Simulation summary

| Crystal | Space group | Case | Method | Remark | Result | observed |
|---|---|---|---|---|---|---|
| full-Heusler HfRh2In | - | - | PBEsol | - | calculated band gap 0.00 eV | - |
| Zr3As2S | R-3m | - | r2SCAN | - | r2SCAN electron-phonon resistivity at 300 K in the lowest-resistivity direction 38.76 uOhm cm; ratio of the largest to the smallest principal resistivity calculated with r2SCAN 1.53; ρph(77 K) from Ziman's formula with r2SCAN 6.58 uOhm cm; temperature coefficient of the phonon-limited resistivity at 300 K in r2SCAN 0.37 % per K; Drude momentum relaxation time at T = 300 K calculated with r²SCAN 12.6 fs; Drude plasma frequency calculated with r2SCAN 2.97 eV | - |
| Y3O3(BO3) | R3c, #161 | - | HSE06 | - | formation energy from the elements -3.42 eV atom⁻¹ | - |
| Ni2RuAl3 | P-3m1, #164 | - | LDA | - | formation energy from the elements -0.67 eV atom⁻¹ | - |
| Eu2BiAs | R-3m, #166 | - | r2SCAN+U, with Eu²⁺ and U = 5 eV | - | energy position of the first unoccupied 4f state from r²SCAN+U 9.4 eV; top of the occupied 4f states (r2SCAN+U) -0.8 eV | - |
| L12 Au3Cu | - | - | PBEsol | - | formation energy from the elements -0.03 eV atom⁻¹ | Au3Cu (phase not stated): formation enthalpy -16.1 kJ/mol (298 K) |
| tetragonal SrMoO4 | - | - | r2SCAN, averaged at 300 K | - | mean hole effective mass mh* 3.55 m₀ | - |
| ZnO | - | - | PBEsol | - | density ρ 5.74 g/cm3 | density 5.68 g/cm³ (zincite, from specific gravity) |
| Sc7AlC6 | R3, #146 | - | r2SCAN+rVV10 | - | density ρ 3.76 g/cm3; cohesion energy 6.27 eV atom⁻¹ | - |
| TlMnO2(OH)·H2O | C2, #5 | - | r2SCAN+U+rVV10 | - | net magnetization 0.00 Bohr magnetons per atom | - |
| Fe3Se4 | P-42m, #111 | - | r2SCAN | - | density ρ 4.65 g/cm3; cohesion energy 3.85 eV atom⁻¹ | Fe3Se4 (monoclinic, pseudo NiAs type, C2/m): density 6.52 g/cm³ (powder, 293 K, X-ray density from cell, neutron diffraction) |
| Li3NbO4 | Cmcm, #63 | - | r2SCAN | without LO-TO splitting | highest-frequency Γ mode without LO–TO splitting 834 cm^-1 | - |
| LuBO3 | C2/m | - | r2SCAN, of the electrons alone, at long wavelengths | - | index of refraction (n) 1.740; Δn 0.085 | - |
| CsCdAuS2 | Cccm, #66 | - | r2SCAN+rVV10 | - | mean atomic volume 27.7 Å³/atom | CsCdAuS2 (Cmme): volume 27.93 Å³/atom (diffraction) |
| NbWMoSi6 | Imm2, #44 | - | r2SCAN | - | formation energy from the elements -0.40 eV atom⁻¹ | - |
| MoP | I41md, #109 | lattice fixed to that of TaP | PBEsol | without LO-TO splitting | highest-frequency Γ mode without LO–TO splitting 397 cm^-1 | unstrained MoP (P-6m2): highest zone-centre phonon 409 cm⁻¹ (single crystal, Raman at room temperature) |
| AlCl3 | C2/m | sheet, 1 layer | PBE+D3(BJ) | - | cleavage energy 0.18 J/m² | - |
| CrSi | P213 | no spin | r2SCAN | - | bulk elastic modulus 221 GPa | - |
| AgBrCl2 | P42/m | no spin | PBE | - | density ρ 2.13 g/cm3; cohesion energy 1.96 eV atom⁻¹ | - |
| 2H-WS2 | - | atomically thin sheet, 2L | LDA | - | cleavage energy 0.20 J/m² | - |
| MnMo2O7 | R-3, #148 | - | a learned potential, quasi-harmonic to first order, on a structure that the potential relaxed and DFT didn't | - | αL (directional avg., 300 K, ML potential) 16.5 10⁻⁶/K; average Grüneisen parameter at 300 K from a machine-learning potential 0.30; αV KT (300 K, ML potential) 0.48 MPa/K; linear thermal expansion coefficient along the a axis at 300 K from a machine-learning potential 28.5 10⁻⁶/K; αb (300 K, MLIP) 28.5 10⁻⁶/K; linear thermal expansion coefficient αc at 300 K calculated with a machine learning interatomic potential -7.6 10⁻⁶/K | - |
| ZrCoPb | P-62m, #189 | - | r2SCAN | - | density ρ 10.71 g/cm3; E_compound − E_competing phases 98 meV per atom; cohesion energy 4.57 eV atom⁻¹; D(EF) 0.25 per eV per atom | - |
| Zr2BeB3 | Pmm2, #25 | - | r2SCAN | - | net magnetization 0.00 Bohr magnetons per atom | - |
| K4ZnAs2 | R-3m, #166 | (0001) plane strained biaxially by +1% | HSE06@PBE | - | calculated band gap 1.35 eV | - |
| CoMgCr4O8 | F-43m, #216 | - | r2SCAN | not the ground state; doubtful: it includes the strain energy of another functional's geometry | formation energy from the elements -2.38 eV atom⁻¹ | - |
| ThZrIr2Sb2 | R3m, #160 | - | r2SCAN+D4 | - | net magnetization 0.00 Bohr magnetons per atom | - |
| Li2Hg2Al | R-3m | - | r2SCAN, from the optical spectrum | - | conduction-electron plasma energy 6.61 eV | - |
| Ge3Si3N8 | P-6, #174 | (11-20) plane strained biaxially by +2.4% | PBE | - | unit-cell edge length c 3.099 Å; density ρ 4.071 g/cm3; average nearest-neighbor distance 1.795 Å; minimum distance from Ge to its nearest neighbors 1.859 Å; longest Ge–X distance (X = first-shell neighbor) 1.897 Å; strain along the (11-20) plane normal -1.871 % | - |
| Sr2Rh5B4 | Fmmm, #69 | - | r2SCAN with the coupling to phonons | - | electronic specific heat coefficient γ calculated with r2SCAN 18.65 mJ/(mol K²) | - |
| Sc3Zr3OsBi2 | P-62m | - | r2SCAN | - | density ρ 8.06 g/cm3; E_compound − E_competing phases 52 meV per atom; cohesion energy 5.16 eV atom⁻¹; D(EF) 1.12 per eV per atom | - |
| WMoGe2Si2 | P4/mmm, #123 | - | r2SCAN | - | bulk elastic modulus 203 GPa | - |
| TlMnBr3 | Pnma, #62 | - | r2SCAN+U | - | formation energy from the elements -1.14 eV atom⁻¹ | - |